DFT results

- SnSiCS, sheet, double layer, interlayer rotation 180°, Sn–Sn eclipsed across the interface: LDA (remark: doubtful: the gap is so narrow that the bands may be crossed or inverted) calculated lowest direct bandgap 0.382 eV
- UCu2O2Cl4 (No. 87): an independent-particle absorption spectrum (r2SCAN+D4, shifted to HSE06's gap) ε_∞ (IPA) 3.71, static birefringence Δn (IPA) 0.112, static refractive index in the independent-particle approximation 1.93, calculated absorption onset relative to the band gap 0.03 eV
- Al2FeRbF9 (No. 65): r2SCAN calculated density 3.64 g cm⁻³, energy above the convex hull of competing phases 0 meV per atom, cohesion energy 5.00 eV per atom
- MoWTaN (No. 129): PBE volume 13.4 Å³ per atom
- TaNbC2 (P-6m2): MACE-MPA-0 (machine-learned potential) lowest zone-center optical phonon frequency (negative if imaginary) 116.6 cm^-1
- B1 PbSe: SCAN formation energy from the elements -0.57 eV per atom; vs experiment: formation enthalpy = -102.9 kJ/mol (298 K)
- tetragonal PtS, ε_biax = -1.5% in the (001) plane: r2SCAN volume 18.3 Å³ per atom; vs experiment: unstrained PtS (P42/mmc): volume = 18.36 Å³/atom (diffraction)
- KNi2P2 (C2/m): r2SCAN+rVV10 volume 18.5 Å³ per atom